Computed values

Fr2SnAs2 in Ibam, no. 72 | hybrid DFT (HSE06) | theoretical energy gap: 1.29 eV
VNbCB in R3m | DFT (PBEsol) | θD^el: 766.1 K
MgAg3 in P63/mmc, no. 194 | DFT (r2SCAN) | room-temperature resistivity: 3.3 μΩ-cm
SrHf4O9 in I-4, no. 82 | evGW0 from PBE | Eg^dir (evGW₀): 6.26 eV
Mo2RhPt in P4mm | DFT (PBEsol) | elastic constant C13: 219.0 GPa | elastic constant C33: 417.6 GPa | elastic constant C44: 104.7 GPa | direction-averaged Drude plasma frequency: 5.867 eV | free-carrier plasma energy in the ab plane: 6.516 eV | c-axis unscreened plasma energy: 4.283 eV
Li8Sb3 in Immm, no. 71 | r²SCAN+rVV10 | atomic volume: 18.7 Å³/atom
Mg2Ir5BeB2 in P4/mbm, no. 127 | DFT (r2SCAN) | crystallographic density Dx: 14.15 g/cm³ | energy above the lowest-energy combination of other phases: -40 meV per atom | cohesive energy (E_coh): 6.08 eV/atom | electronic density of states at the Fermi level N(EF): 0.35 per eV per atom
NaPF6 in Fm-3m, +3% biaxial strain in the (001) plane | DFT (r2SCAN) | mean in-plane stress σ∥ (positive = tensile): 1.810 GPa
UAu3Si in I4mm | DFT (PBE) | formation energy per atom: -0.18 eV/atom
PtZnSn in R-3m | r²SCAN+rVV10 | theoretical energy gap: 0.00 eV
Ni2PtPd in Pmmm, no. 47 | MACE-MPA-0 (machine-learned potential) | lowest q = 0 optical phonon frequency ν_opt (minus sign if imaginary): 91.03 cm⁻¹
Al4P2S3 in Cc | DFT (r2SCAN) | me*: 0.40 m₀
HfMoCN in P3m1, no. 156 | DFT (PBEsol) | lowest q = 0 optical phonon frequency ν_opt (minus sign if imaginary): 142.9 cm⁻¹ | e-ph resistivity at 300 K (I ∥ ab): 27.42 μΩ-cm | c-axis ρe-ph at 300 K: 264.6 μΩ-cm | electron-phonon coupling constant λ: 0.426 | electron MFP at 300 K: 4.577 nm
HfAl3 in Pm-3m, on the lattice of HfIr3 | DFT (PBEsol) | average distance from each atom to its closest neighbor: 2.774 Å | mean distance between the aluminum site and the 12 closest atoms: 2.774 Å
GaBP2 in P-4m2, no. 115 | DFT (PBE) | directionally averaged hole effective mass (harmonic mean): 0.244 m₀
IrZn in Pm-3m, no. 221 | DFT (r2SCAN) | magnetic moment: 0.00 μB/atom
B1 BaTe | DFT (PBEsol) | atomic volume: 41.8 Å³/atom; vs experimental value: volume 42.62 Å³/atom (diffraction)
Li7Rh2Ga in Imma | DFT (PBE) | crystallographic density Dx: 3.70 g/cm³ | energy above the lowest-energy combination of other phases: 19 meV per atom | cohesive energy (E_coh): 2.74 eV/atom | electronic density of states at the Fermi level N(EF): 0.41 per eV per atom
Li2TaSbO6 in R3, no. 146 | DFT (PBE) | static relative permittivity: 25.9
Nb2Co3Si in P63/mmc, no. 194 | DFT (r2SCAN) | max. atomic moment: 0.04 Bohr magnetons | absolute spin polarisation at the Fermi level: 8 %
OsIrBeB2 in P4/nmm | DFT (r2SCAN) | atomic volume: 9.8 Å³/atom
Ga2AlAs3 in Imm2, no. 44, -1% biaxial strain in the (001) plane | GFN1-xTB (tight binding) | lowest q = 0 optical phonon frequency ν_opt (minus sign if imaginary): 58.68 cm⁻¹
Zr3As in I-4 | DFT (r2SCAN) | magnetic moment: 0.00 μB/atom
Co3Rh4Cd in P4/mmm, no. 123 | DFT (r2SCAN) | crystallographic density Dx: 10.47 g/cm³ | cohesive energy (E_coh): 4.61 eV/atom | electronic density of states at the Fermi level N(EF): 0.58 per eV per atom
gamma-TiAl in P4/mmm, at 8 GPa | DFT (r2SCAN) | room-temperature resistivity: 15.1 μΩ-cm; vs experimental value: TiAl (phase not stated) at ambient pressure: resistivity 48.5 μΩ cm (fused sample)
Ge, doped with 10^18 cm⁻³ Al, grown at 700 °C | VASP (PBEsol with hybrid band edges) | log₁₀(p/cm⁻³): 18.00 | acceptor level EA: 0.00694 eV | supersaturation of the dopant: -0.825 eV
Rb2FeI3Br in P21, no. 4 | r²SCAN+U | atomic volume: 48.3 Å³/atom
zinc-blende CdTe, +2% biaxial strain in the (001) plane | PET-MAD-S 1.6 (machine-learned potential) | lowest q = 0 optical phonon frequency ν_opt (minus sign if imaginary): 129.0 cm⁻¹
FeNiPt2 in P4/mmm, no. 123 | r²SCAN with spin-orbit coupling, self-consistent | self-consistent r2SCAN magnetocrystalline anisotropy constant K: -2.63 MJ/m³ | magnetocrystalline anisotropy energy per magnetic site in r2SCAN with self-consistent spin-orbit coupling: -0.444 meV
Cs2AgSbCl6 double perovskite in Fm-3m, no. 225 | DFT (r2SCAN) | atomic volume: 30.6 Å³/atom; vs experimental value: volume 30.32 Å³/atom (213 K, diffraction)
BP doped to 10^20.37 cm⁻³ with beryllium and grown at 1100 °C with the anion chemical potential a fraction 0.6 of the way from the anion-poor to the anion-rich limit | VASP (PBEsol) | log₁₀(p/cm⁻³): 20.37 | acceptor level EA: 0.0710 eV | log10 of the solubility limit in cm⁻³: 19.40 | supersaturation of the dopant: 0.518 eV
antifluorite Na2S in Fm-3m | DFT (PBEsol) | atomic volume: 23.0 Å³/atom; vs experimental value: volume 23.39 Å³/atom (diffraction)